- MgRuCuZn [Pmmm], +3.6% biaxial strain in the (001) plane, other dimensions held: r2SCAN meta-GGA density of states within about 0.2 eV of the Fermi energy 0.447 states/eV per atom, mean carrier speed at the Fermi energy 4.241 10⁵ m/s, total energy per atom referenced to zero strain 32.89 meV/atom, average in-plane stress (tensile positive) 9.769 GPa
- A15 Mo3Sn, +1.6% biaxial strain parallel to (110): r2SCAN meta-GGA density of states within about 0.2 eV of the Fermi energy 0.578 states/eV per atom, total energy per atom referenced to zero strain 10.17 meV/atom, average in-plane stress (tensile positive) 6.030 GPa
- Au1 Cd1 Ni1 Sr1 [No. 160], +4.5% biaxial strain parallel to (11-20): r2SCAN+SOC density of states within about 0.2 eV of the Fermi energy 0.451 states/eV per atom, mean carrier speed at the Fermi energy 5.238 10⁵ m/s
- Ga1 Mn3 [No. 221]: revTPSS density of states within about 0.2 eV of the Fermi energy 1.335 states/eV per atom, mean carrier speed at the Fermi energy 2.087 10⁵ m/s, spin polarization P close to the Fermi level 23.99 %, largest local spin magnetic moment μ_spin 1.790 μ_B; vs expt.: Ga1 Mn3 (I4/mmm): ordered moment 3 μB (powder, for Mn, neutron diffraction)
- Ba1 In1 Rh2 (11-20) surface [No. 166], film thickness 11.5 Å: BEEF-vdW density of states within about 0.2 eV of the Fermi energy 0.659 states/eV per atom
- Cr4 Mo3 [No. 12], +0.75% biaxial strain parallel to (001): r2SCAN meta-GGA density of states within about 0.2 eV of the Fermi energy 0.683 states/eV per atom, total energy per atom referenced to zero strain 2.166 meV/atom, average in-plane stress (tensile positive) 3.520 GPa
- BeCdPb2As4 [I-4], -3.6% uniaxial strain along [110]: r2SCAN meta-GGA density of states within about 0.2 eV of the Fermi energy 0.058 states/eV per atom, total energy per atom referenced to zero strain 8.656 meV/atom, stress along the uniaxial loading direction (positive for tension) -2.894 GPa
- HfZr3P2 [I4mm]: HSE06 hybrid DFT density of states within about 0.2 eV of the Fermi energy 0.456 states/eV per atom
- Al1 Ba3 Ge1 Sn2 [No. 44]: MS-PBEl density of states within about 0.2 eV of the Fermi energy 0.471 states/eV per atom
- Au2 Ba1 In1 Sn1 (100) surface [No. 119], film thickness 9.3 Å: TM (remark: doubtful) density of states within about 0.2 eV of the Fermi energy 0.496 states/eV per atom
- Sr2CaAu [Pnma], (010) surface, 15.5 Å film: v2-sregTM density of states within about 0.2 eV of the Fermi energy 0.957 states/eV per atom
- Hg3 Mg1 S2 Se2 [No. 166], cell parameters taken from MgPb3S2Se2: DFT (PBEsol) density of states within about 0.2 eV of the Fermi energy 0.492 states/eV per atom
- Co1 Ga3 Ge2 Sc3 [No. 189], +0.75% [1-100] uniaxial strain: DFT-LDA density of states within about 0.2 eV of the Fermi energy 0.329 states/eV per atom
- In1 Y1 Zn2 [No. 63], cell parameters taken from YZn2Al: DFT (PBEsol) density of states within about 0.2 eV of the Fermi energy 0.315 states/eV per atom
- C3 Nb2 Ru2 [No. 12], under biaxial strain of +2% in the (010) plane, other dimensions fixed: r2SCAN meta-GGA density of states within about 0.2 eV of the Fermi energy 0.382 states/eV per atom, total energy per atom referenced to zero strain 14.01 meV/atom, average in-plane stress (tensile positive) 9.069 GPa
- FeNi5 [P-62m]: HISS density of states within about 0.2 eV of the Fermi energy 0.423 states/eV per atom, spin polarization P close to the Fermi level -49.87 %, largest local spin magnetic moment μ_spin 3.581 μ_B
- Ga1 Pt1 V6 [No. 200]: OFR2 (remark: doubtful) density of states within about 0.2 eV of the Fermi energy 1.253 states/eV per atom
- Hf1 Ni3 Si4 [No. 6]: MS2 density of states within about 0.2 eV of the Fermi energy 0.387 states/eV per atom
- S1 Se1 Ta1 [No. 166]: rMS-RPBEl density of states within about 0.2 eV of the Fermi energy 0.547 states/eV per atom
- hcp elemental gallium [No. 194]: DFT (PBEsol) density of states within about 0.2 eV of the Fermi energy 0.386 states/eV per atom, mean carrier speed at the Fermi energy 16.06 10⁵ m/s, unscreened plasma energy averaged over polarisation directions 12.70 eV, ħω_p,ab 12.64 eV, ω_p ∥ c 12.82 eV, orientationally averaged ρλ figure of merit 5.180 10⁻¹⁶ Ω m²
- Co3 Sc2 Zr1 [No. 123]: r2SCAN meta-GGA (remark: doubtful) density of states within about 0.2 eV of the Fermi energy 0.378 states/eV per atom, spin polarization P close to the Fermi level 44.34 %, isotropic shear modulus μ (Hill approximation) 69.27 GPa, modulus of elasticity (Hill average) 172.2 GPa, single-crystal elastic constant C11 216.2 GPa, single-crystal elastic constant C12 63.10 GPa
- L12 TiPt3: HSE06 hybrid DFT (remark: doubtful) density of states within about 0.2 eV of the Fermi energy 0.214 states/eV per atom, mean carrier speed at the Fermi energy 3.498 10⁵ m/s
- Nb5Ag [Cmmm], +1.6% uniaxial strain along [001]: TASK density of states within about 0.2 eV of the Fermi energy 0.851 states/eV per atom
- Ga1 Sb1 Se2 Te1 [No. 156]: r2SCAN+rVV10 density of states within about 0.2 eV of the Fermi energy 0.098 states/eV per atom